Simulation summary

We ran r²SCAN on the Ca-Ni-Sn compound CaNi2Sn2 (space group #12) (remark: metallic, and in good metals electrons carry most of the heat) and found that its Pugh's ratio B/G is 3.84, its compressional wave velocity is 3.98 km/s, its transverse acoustic velocity is 1.75 km/s, its Debye velocity is 1.98 km/s, its Debye temperature TD is 216 K and its theoretical minimum κL is 0.56 W m-1 K-1.

We ran r²SCAN on Sc5CuZn4 (space group P4/mmm) (remark: metallic, and in good metals electrons carry most of the heat) and found that its Pugh's ratio B/G is 1.68, its compressional wave velocity is 5.50 km/s, its transverse acoustic velocity is 3.17 km/s, its Debye velocity is 3.52 km/s, its Debye temperature TD is 399 K and its theoretical minimum κL is 0.95 W m-1 K-1.

When CuMgMn3O8 (space group Cm) is calculated with r2SCAN+U, the Pugh's ratio B/G is 2.40, the compressional wave velocity is 6.78 km/s, the transverse acoustic velocity is 3.51 km/s, the Debye velocity is 3.93 km/s, the Debye temperature TD is 530 K and the theoretical minimum κL is 1.6 W m-1 K-1.

We ran r²SCAN on the Hf-Pt compound Hf3Pt4 (space group #148) (remark: metallic, and in good metals electrons carry most of the heat) and found that its Pugh's ratio B/G is 5.04, its compressional wave velocity is 3.82 km/s, its transverse acoustic velocity is 1.51 km/s, its Debye velocity is 1.71 km/s, its Debye temperature TD is 196 K and its theoretical minimum κL is 0.56 W m-1 K-1.

We ran r²SCAN on the Sr-Pd-Ga compound SrPd2Ga2 (space group #129) (remark: metallic, and in good metals electrons carry most of the heat) and found that its Pugh's ratio B/G is 4.22, its compressional wave velocity is 3.96 km/s, its transverse acoustic velocity is 1.68 km/s, its Debye velocity is 1.90 km/s, its Debye temperature TD is 209 K and its theoretical minimum κL is 0.55 W m-1 K-1.

When La4N2S3 (space group C2/c) is calculated with r²SCAN, the Pugh's ratio B/G is 2.14, the compressional wave velocity is 4.66 km/s, the transverse acoustic velocity is 2.50 km/s, the Debye velocity is 2.80 km/s, the Debye temperature TD is 289 K and the theoretical minimum κL is 0.65 W m-1 K-1.

When yttrium platinum sulfide (Y5PtS4) (space group #139) is calculated with r²SCAN (remark: metallic, and in good metals electrons carry most of the heat), the Pugh's ratio B/G is 1.93, the compressional wave velocity is 5.09 km/s, the transverse acoustic velocity is 2.82 km/s, the Debye velocity is 3.14 km/s, the Debye temperature TD is 334 K and the theoretical minimum κL is 0.76 W m-1 K-1.

We ran r²SCAN on the Mg-Rh-Ag compound Mg4Rh2Ag (space group #166) (remark: metallic, and in good metals electrons carry most of the heat) and found that its Pugh's ratio B/G is 2.42, its compressional wave velocity is 4.77 km/s, its transverse acoustic velocity is 2.46 km/s, its Debye velocity is 2.76 km/s, its Debye temperature TD is 317 K and its theoretical minimum κL is 0.80 W m-1 K-1.

When copper manganese oxide (Cu3Mn4O12) (space group #204) is calculated with r2SCAN+U, the Pugh's ratio B/G is 1.87, the compressional wave velocity is 8.16 km/s, the transverse acoustic velocity is 4.56 km/s, the Debye velocity is 5.08 km/s, the Debye temperature TD is 714 K and the theoretical minimum κL is 2.1 W m-1 K-1.

We ran r²SCAN on K2SnCl2F4 (space group #139) and found that its Pugh's ratio B/G is 3.69, its compressional wave velocity is 3.08 km/s, its transverse acoustic velocity is 1.37 km/s, its Debye velocity is 1.55 km/s, its Debye temperature TD is 162 K and its theoretical minimum κL is 0.40 W m-1 K-1.

When K2SbCl3F2 (space group P212121) is calculated with r²SCAN, the Pugh's ratio B/G is 2.16, the compressional wave velocity is 3.12 km/s, the transverse acoustic velocity is 1.67 km/s, the Debye velocity is 1.87 km/s, the Debye temperature TD is 190 K and the theoretical minimum κL is 0.42 W m-1 K-1.

When the Mg-Pd compound Mg8Pd (space group #139) is calculated with r²SCAN (remark: metallic, and in good metals electrons carry most of the heat), the Pugh's ratio B/G is 1.94, the compressional wave velocity is 5.36 km/s, the transverse acoustic velocity is 2.96 km/s, the Debye velocity is 3.30 km/s, the Debye temperature TD is 359 K and the theoretical minimum κL is 0.84 W m-1 K-1.

When the La-Fe-Sn compound La12Fe6Sn (space group #204) is calculated with r²SCAN (remark: metallic, and in good metals electrons carry most of the heat), the Pugh's ratio B/G is 2.69, the compressional wave velocity is 2.94 km/s, the transverse acoustic velocity is 1.46 km/s, the Debye velocity is 1.64 km/s, the Debye temperature TD is 159 K and the theoretical minimum κL is 0.35 W m-1 K-1.

We ran r²SCAN on Co2CuGe (space group I4/mmm) (remark: metallic, and in good metals electrons carry most of the heat) and found that its Pugh's ratio B/G is 2.17, its compressional wave velocity is 5.46 km/s, its transverse acoustic velocity is 2.92 km/s, its Debye velocity is 3.26 km/s, its Debye temperature TD is 432 K and its theoretical minimum κL is 1.2 W m-1 K-1.

We ran r²SCAN on vanadium molybdenum gallium carbide (VMoGaC) (space group #186) (remark: metallic, and in good metals electrons carry most of the heat) and found that its Pugh's ratio B/G is 1.61, its compressional wave velocity is 6.91 km/s, its transverse acoustic velocity is 4.02 km/s, its Debye velocity is 4.46 km/s, its Debye temperature TD is 573 K and its theoretical minimum κL is 1.5 W m-1 K-1.

We ran r²SCAN on the Pd-Au-Al compound Pd3Au2Al2 (space group #12) (remark: metallic, and in good metals electrons carry most of the heat) and found that its Pugh's ratio B/G is 3.40, its compressional wave velocity is 4.15 km/s, its transverse acoustic velocity is 1.91 km/s, its Debye velocity is 2.15 km/s, its Debye temperature TD is 257 K and its theoretical minimum κL is 0.71 W m-1 K-1.

When cobalt silicide (CoSi) (space group #14) is calculated with r²SCAN (remark: metallic, and in good metals electrons carry most of the heat), the Pugh's ratio B/G is 1.77, the compressional wave velocity is 7.79 km/s, the transverse acoustic velocity is 4.43 km/s, the Debye velocity is 4.92 km/s, the Debye temperature TD is 668 K and the theoretical minimum κL is 1.9 W m-1 K-1. In experiments on CoSi (P213), the Debye temperature is 625 K (single crystal, from elastic constants, from measured low-temperature elastic constants).

When AgPS (space group #62) is calculated with r²SCAN, the Pugh's ratio B/G is 3.17, the compressional wave velocity is 4.35 km/s, the transverse acoustic velocity is 2.05 km/s, the Debye velocity is 2.31 km/s, the Debye temperature TD is 250 K and the theoretical minimum κL is 0.62 W m-1 K-1.

We ran r²SCAN on LaAuOSe (space group #67) and found that its Pugh's ratio B/G is 2.36, its compressional wave velocity is 3.77 km/s, its transverse acoustic velocity is 1.96 km/s, its Debye velocity is 2.19 km/s, its Debye temperature TD is 237 K and its theoretical minimum κL is 0.57 W m-1 K-1.

We ran r²SCAN on the Hf-Ni-Pd compound HfNiPd2 (space group #123) (remark: metallic, and in good metals electrons carry most of the heat) and found that its Pugh's ratio B/G is 2.15, its compressional wave velocity is 5.01 km/s, its transverse acoustic velocity is 2.68 km/s, its Debye velocity is 3.00 km/s, its Debye temperature TD is 364 K and its theoretical minimum κL is 0.96 W m-1 K-1.

We ran r2SCAN+rVV10 on C2H4CuN8O2 (space group #2) and found that its Pugh's ratio B/G is 2.49, its compressional wave velocity is 4.96 km/s, its transverse acoustic velocity is 2.53 km/s, its Debye velocity is 2.84 km/s, its Debye temperature TD is 400 K and its theoretical minimum κL is 1.3 W m-1 K-1.

We ran r²SCAN on barium nickel titanium sulfide (BaNiTiS3) (space group #63) (remark: metallic, and in good metals electrons carry most of the heat) and found that its Pugh's ratio B/G is 1.66, its compressional wave velocity is 5.32 km/s, its transverse acoustic velocity is 3.07 km/s, its Debye velocity is 3.41 km/s, its Debye temperature TD is 378 K and its theoretical minimum κL is 0.88 W m-1 K-1.

When defect chalcopyrite HgIn2Te4 (space group #82) is calculated with r2SCAN+rVV10, the Pugh's ratio B/G is 1.95, the compressional wave velocity is 2.77 km/s, the transverse acoustic velocity is 1.53 km/s, the Debye velocity is 1.70 km/s, the Debye temperature TD is 155 K and the theoretical minimum κL is 0.30 W m-1 K-1.

When hafnium zirconium oxide (Hf3Zr6O) (space group #36) is calculated with r²SCAN (remark: metallic, and in good metals electrons carry most of the heat), the Pugh's ratio B/G is 1.90, the compressional wave velocity is 4.72 km/s, the transverse acoustic velocity is 2.62 km/s, the Debye velocity is 2.92 km/s, the Debye temperature TD is 315 K and the theoretical minimum κL is 0.73 W m-1 K-1.

We ran r2SCAN+rVV10 on La4P3 (space group I-43d) (remark: metallic, and in good metals electrons carry most of the heat) and found that its Pugh's ratio B/G is 1.96, its compressional wave velocity is 4.54 km/s, its transverse acoustic velocity is 2.50 km/s, its Debye velocity is 2.79 km/s, its Debye temperature TD is 281 K and its theoretical minimum κL is 0.61 W m-1 K-1.

We ran r²SCAN on Hf4PtZn3 (space group Pmm2) (remark: metallic, and in good metals electrons carry most of the heat) and found that its Pugh's ratio B/G is 2.24, its compressional wave velocity is 4.15 km/s, its transverse acoustic velocity is 2.20 km/s, its Debye velocity is 2.46 km/s, its Debye temperature TD is 278 K and its theoretical minimum κL is 0.69 W m-1 K-1.

When C5H10F2N2 (space group #15) is calculated with r2SCAN+rVV10, the Pugh's ratio B/G is 2.24, the compressional wave velocity is 3.58 km/s, the transverse acoustic velocity is 1.89 km/s, the Debye velocity is 2.12 km/s, the Debye temperature TD is 315 K and the theoretical minimum κL is 1.0 W m-1 K-1.

We ran r²SCAN on barium osmium oxide (Ba11Os4O24) (space group #88) and found that its Pugh's ratio B/G is 2.44, its compressional wave velocity is 4.51 km/s, its transverse acoustic velocity is 2.32 km/s, its Debye velocity is 2.60 km/s, its Debye temperature TD is 306 K and its theoretical minimum κL is 0.80 W m-1 K-1.

We ran r²SCAN on CaBeB2O5 (space group #14) and found that its Pugh's ratio B/G is 1.06, its compressional wave velocity is 7.19 km/s, its transverse acoustic velocity is 4.65 km/s, its Debye velocity is 5.11 km/s, its Debye temperature TD is 728 K and its theoretical minimum κL is 2.1 W m-1 K-1.

We ran r²SCAN on the Y-Sc-Cu-Ga compound YScCuGa (space group #216) (remark: metallic, and in good metals electrons carry most of the heat) and found that its Pugh's ratio B/G is 2.03, its compressional wave velocity is 4.93 km/s, its transverse acoustic velocity is 2.69 km/s, its Debye velocity is 3.00 km/s, its Debye temperature TD is 329 K and its theoretical minimum κL is 0.78 W m-1 K-1.

When cesium samarium cadmium telluride (CsSmCdTe3) (space group #63) is calculated with r2SCAN+rVV10, the Pugh's ratio B/G is 1.55, the compressional wave velocity is 2.63 km/s, the transverse acoustic velocity is 1.55 km/s, the Debye velocity is 1.72 km/s, the Debye temperature TD is 153 K and the theoretical minimum κL is 0.28 W m-1 K-1.

When scandium cobalt silicide (Sc6Co16Si7) (space group #225) is calculated with r²SCAN (remark: metallic, and in good metals electrons carry most of the heat), the Pugh's ratio B/G is 1.68, the compressional wave velocity is 6.73 km/s, the transverse acoustic velocity is 3.88 km/s, the Debye velocity is 4.31 km/s, the Debye temperature TD is 550 K and the theoretical minimum κL is 1.5 W m-1 K-1.